## CsH₂F₃ (space group P2₁2₁2₁, #19)
r2SCAN results
largest clamped film e31f: 0.02 C/m²
largest harvesting figure: 0.01 GPa

## RbCo₂As₂ (space group I4/mmm, #139)
r2SCAN results
mean Bader charge (Rb): 0.76 e
mean Bader charge (Co): 0.12 e
mean Bader charge (As): -0.50 e

## HfMoZr4N6 (space group Pm)
HSE06 results
computed band gap: 0.00 eV

## KYFeCl₆ (space group P312, #149)
PBEsol+DMFT results
largest lasting moment of a d shell in the paramagnet: 3.878 μB
largest instantaneous moment of a d shell: 3.894 μB

## Zr₂AuIn₃ (space group R3̄m, #166)
HSE06 results
formation energy: -0.30 eV/atom

## Ba₅(BO₃)₃F (space group Pnma, #62)
r2SCAN results
computed least direct gap: 4.55 eV
experimental value: optical gap = 5.42 eV (orthorhombic, Sr5(BO3)3F type, single crystal, 80 K, optical absorption)

## PbGaTaO₅ (space group C2/c, #15)
r2SCAN results
field gradient Vzz (Pb): 22.4 ×10²¹ V/m²
field gradient's asymmetry (Pb): 0.32
field gradient Vzz (Ga): -1.54 ×10²¹ V/m²
field gradient's asymmetry (Ga): 0.70
quadrupole coupling size (Ga): 6.38 MHz
highest NQR line (Ga): 3.44 MHz

## CaMnS₂ (space group C2/c, #15)
r2SCAN+rVV10 results
magnetic moment: 0.00 μB/atom

## InAlSe₃ (space group Cmc2₁, #36), absolute temperature 600 K
r2SCAN+rVV10 results
cubic forces at classical thermal displacements percent of harmonic: 26
four phonon percent of heat carrying phonons scattering: 12
tunnelling percent of conductivity: 10

## Sc₃HfZr₄ (space group Pmm2, #25)
r2SCAN results
states at the Fermi level: 1.10 per eV per atom

## Nb6C2ON3 (space group Cm)
PBEsol+DMFT results
largest lasting moment of a d shell in the paramagnet: 0.053 μB
largest instantaneous moment of a d shell: 1.634 μB
mass enhancement of the quasiparticles: 1.068

## KAs (space group P212121)
r2SCAN+rVV10 results
volume: 30.5 Å³/atom
experimental value: volume = 31.13 Å³/atom (293 K, diffraction)

## Na₂RaAs₄ (space group C2/c, #15)
r2SCAN+rVV10 results
formation energy: -0.62 eV/atom

## SnTe (space group R-3m), +0.75% biaxial strain in the (0001) plane
optB88-vdW results
computed band gap: 0.00 eV
experimental value: unstrained SnTe (rock salt): band gap = 0.18 eV (300 K, direct)

## Hf₂S₃Se (space group P3̄m1, #164)
MACE-MPA-0+D3(BJ) (machine-learned potential) results
lowest optical phonon at the zone centre (negative if imaginary): 49.24 cm⁻¹

## Na₃CoO₄ (space group Fmm2, #42)
HSE06 results
computed least direct gap: 2.41 eV

## ivsite (Na₃(HSO₄)(SO₄))
r2SCAN results
distance to the next valence band: 0.00 eV

## CCl3F3Si (space group C2/m)
rVV10 results
formation energy: -1.49 eV/atom

## Ba₃Ge₆O₉N₄ (space group P3, #143)
r2SCAN results
nearest neighbours (Ge–O): 1.72 Å
nearest neighbours (Ge–N): 1.83 Å
nearest neighbours (Ba–O): 2.70 Å

## brushite (CaHPO₄·2H₂O)
r2SCAN results
refractive indices for light polarised (at θ = 27° from z and φ = 180° from x): 1.568
refractive indices for light polarised (at θ = 63° from z and φ = 0° from x): 1.572
refractive indices for light polarised (along b): 1.579
experimental value: refractive index = 1.5 (brushite, at 589 nm)

## cubic SrF₂(110)/cubic KZnF₃(100), lattice match 3
r2SCAN+rVV10 with HSE06 band edges results
valence offset (film less substrate): -1.39 eV
conduction offset (film less substrate): 1.30 eV

## HfPd₂Zn₃ (space group P6/mmm, #191)
r2SCAN results
elastic constant (C11): 228 GPa
elastic constant (C12): 118 GPa
elastic constant (C13): 96.7 GPa
elastic constant (C33): 260 GPa
elastic constant (C44): 50.3 GPa

## Mg₂Ti₄CN (space group P3̄m1, #164)
MACE-MPA-0 (machine-learned potential) results
lowest optical phonon at the zone centre (negative if imaginary): 56.52 cm⁻¹

## Cs₄Ga₂Se₅ (space group P1̄, #2)
r2SCAN+rVV10 results
bulk over shear modulus: 2.37
longitudinal sound speed: 2.35 km/s
transverse sound speed: 1.22 km/s
mean sound speed: 1.37 km/s
Debye temperature: 124 K
minimum lattice thermal conductivity: 0.25 W/(m K)

## CaHfPt2 (space group P4/mmm)
r2SCAN results
unscreened plasma energy of free electrons: 5.46 eV
least unscreened plasma energy over polarisations: 4.89 eV
lowest plasmon: 12.52 eV
plasmonic quality −ε1/ε2 at 633 nm: 0.61
sunlight absorbed by an opaque piece: 39 %
daylight through a 10 nm film: 45 %

## GaN/In0.0625Al0.9375N on GaN(0001)
HSE06 + spin-orbit coupling results
remark: this method failed a lab check: barrier for holes
hole barrier from the first layer into the second: 0.517 eV

## SiC (space group Cmmm), at 9 GPa
r2SCAN+D3(BJ) results
volume: 13.3 Å³/atom
experimental value: SiC (R3m) at ambient pressure: volume = 10.36 Å³/atom (diffraction)

## TlSrNbS₄ (space group P2₁/m, #11)
r2SCAN + spin-orbit coupling results
r2SCAN gap with the coupling: 2.38 eV

## La3SnO2 (space group I4/mmm)
AM05 results
volume: 23.3 Å³/atom

## delafossite YCuO₂ (space group R3̄m, #166), -1% [112̄0] uniaxial strain
HISS results
computed smallest direct gap: 4.619 eV

## KVO₂(IO₃)₂ (space group P2₁/c, #14)
r2SCAN + spin-orbit coupling results
valence spin splitting: 0.00 meV
valence spin splitting coefficient α: 0.00 eV Å
conduction spin splitting: 0.00 meV
conduction spin splitting coefficient α: 0.00 eV Å

## ZnSb2O6 (space group P42/mnm)
HSE06 results
computed band gap: 2.77 eV
experimental value: band gap = 3.31 eV (single crystal, 295 K, UV-vis absorption edge)